When unstrained PtSi (Pnma) is measured, the volume is 14.79 Å³/atom (diffraction). According to SevenNet-l3i5 (machine-learned potential), orthorhombic platinum monosilicide (+3% biaxial strain parallel to (100)) has an atomic volume of 16 Å³/atom.

At the HSE level, InCsIBr (Pm, monoclinic) shows a calculated direct gap E_g^dir of 2.67 eV, a calculated SOC-corrected band gap of 2.21 eV and a calculated SOC-corrected minimum direct gap of 2.61 eV.

At the r²SCAN level, Sc5ZrPd6 (Immm) shows an optical absorption per unit volume of a small spherical particle in water between 400 and 700 nm of 29 μm²/μm³ and an optical absorption per unit volume of a small spherical particle in water between 700 and 1350 nm of 6.6 μm²/μm³.

According to PET-OMat-S (machine-learned potential), chalcopyrite CuGaSe2 (I-42d) (+0.5% biaxial strain in the (100) plane) has a minimum optical phonon frequency ω_min at the Γ point (imaginary modes negative) of 59.37 cm^-1.

At the r²SCAN level, Sc5YSe6 (C2/m, monoclinic) shows an atomic volume of 21 Å³/atom.

According to r2SCAN with HSE06 band edges, a substitutional arsenic impurity at the silicon site in Si2CN4 (Aea2, orthorhombic) (reservoirs: phases into which the host would decompose) (remark: further charges may be stable) has a formation energy in the +1 charge state with the Fermi level at the valence band maximum of -0.10 eV, a formation energy in the 0 charge state with the Fermi level at the valence band maximum of 2.35 eV and a formation energy in the -1 charge state with the Fermi level at the valence band maximum of 4.95 eV.

According to r²SCAN, the Pd2RuTa (001) surface (P4/mmm, tetragonal) (top layer half a plane of Pd, then TaRu) has a direction-averaged surface stress (tensile positive) of 1.6 N/m.

According to r²SCAN, Ti8GeSb2 (C2/m, monoclinic) has a normalized volume derivative of the magnetic moment, (V/M)(dM/dV) of 2.41 and a bulk modulus (K) of 117 GPa.

At the r²SCAN level, Al3Ta2Hf2 (P6/mmm, hexagonal) shows a Re(ε) at 633 nm of -4.3 and an ε_2 at 633 nm of 30.

At the r²SCAN level, Al3PdY4 (P4/mmm, tetragonal) shows a ρλ along the worst axis of 46.7 ×10⁻¹⁶ Ω m².

According to r2SCAN+rVV10, AuPd2AgF8 (P-1, triclinic) has an avg. spin mag. moment per Ag (own + induced) of 1 μ_B and an avg. spin mag. moment per Au (own + induced) of 1 μ_B.

According to r²SCAN, EuZrSi3O9 (P-6c2) has an atomic volume of 14 Å³/atom.